DFT results

In7Te (Fm-3m) by MACE-MPA-0 (machine-learned potential) → bulk elastic modulus 28 GPa
Zn$_{2}$Ni(BF$_{4}$)$_{2}$F$_{6}$ (#147) by r2SCAN+rVV10 → bulk elastic modulus 28 GPa
Lu$_{3}$Cu$_{3}$SeS$_{5}$ (#157) by PET-OMat-S (machine-learned potential) → bulk elastic modulus 78 GPa
Sc4AuAlC2 (P-6m2) by DFT-r2SCAN → bulk elastic modulus 100 GPa
NbAs$_{2}$ (niobium diarsenide) (#12) by DFT-r2SCAN → bulk elastic modulus 135 GPa
rhombohedral LaOF (R-3m) by DFT-r2SCAN → bulk elastic modulus 119 GPa
pyrite-type palladium diarsenide by DFT-r2SCAN → bulk elastic modulus 122 GPa
BaAu2SiSe4 (I222) by r2SCAN+rVV10 → bulk elastic modulus 35 GPa
ThFe$_{4}$Co (#187) by DFT-r2SCAN → bulk elastic modulus 137 GPa
Sr$_{2}$MnO$_{3}$ (#71) by DFT-r2SCAN → bulk elastic modulus 105 GPa
CaLaAu2Pb2 (P-3m1) by MACE-MPA-0 (machine-learned potential) → bulk elastic modulus 51 GPa
ilmenite-type silver bismuthate by DFT-r2SCAN → bulk elastic modulus 90 GPa
BaPtSb$_{2}$ (#10) by MACE-MPA-0 (machine-learned potential) → bulk elastic modulus 41 GPa
Hg$_{2}$Zn$_{2}$Se$_{3}$Te (#5) by Stillinger-Weber (force field) → bulk elastic modulus 59 GPa
NaFeSnO$_{4}$ (#26) by r2SCAN+U → bulk elastic modulus 139 GPa
In$_{2}$Al$_{3}$PAs$_{4}$ (#119) by DFT (LDA) → bulk elastic modulus 71 GPa
Ti$_{4}$SiC$_{2}$Sb (#187) by DFT-PBEsol → bulk elastic modulus 162 GPa
AuIn$_{2}$Bi (#164) by r2SCAN+rVV10 → bulk elastic modulus 67 GPa
Os$_{3}$Pt (#139) by DFT-r2SCAN → bulk elastic modulus 388 GPa
BaTe$_{2}$O$_{6}$ (#63) by DFT-r2SCAN → bulk elastic modulus 87 GPa; vs experiment: bulk modulus = 88 GPa (synchrotron X-ray diffraction in a diamond-anvil cell)
CaIr$_{4}$Sn$_{6}$ (#121) by DFT-r2SCAN → bulk elastic modulus 132 GPa
Sr2Fe2As2N (C2/m) by DFT-r2SCAN → bulk elastic modulus 63 GPa
SrPtAs (P63/mmc) by r2SCAN+rVV10 → bulk elastic modulus 85 GPa
BaSrPt (C2/m) by r2SCAN+rVV10 → bulk elastic modulus 18 GPa
Mo4Pt (R-3m) by PET-MAD-S 1.6 (machine-learned potential) → bulk elastic modulus 219 GPa
Rh$_{2}$AlIn (#164), (3+3) SL by MACE-MPA-0 (machine-learned potential) → bulk elastic modulus 164 GPa
W$_{2}$Ga$_{5}$ (#127) by DFT-r2SCAN → bulk elastic modulus 157 GPa
Ni$_{2}$SbTe$_{3}$ (#12) by DFT-r2SCAN → bulk elastic modulus 44 GPa
La$_{2}$NiMnO$_{6}$ (lanthanum nickel manganite) (#14) by r2SCAN+U → bulk elastic modulus 167 GPa
Ca$_{2}$Ni$_{2}$Ge (#43) by DFT-r2SCAN → bulk elastic modulus 68 GPa
BaYMg$_{2}$Au$_{4}$ (#166) by DFT-r2SCAN → bulk elastic modulus 60 GPa
alunite (KAl$_{3}$(SO$_{4}$)$_{2}$(OH)$_{6}$) by vdW-DF3-opt2 → bulk elastic modulus 68 GPa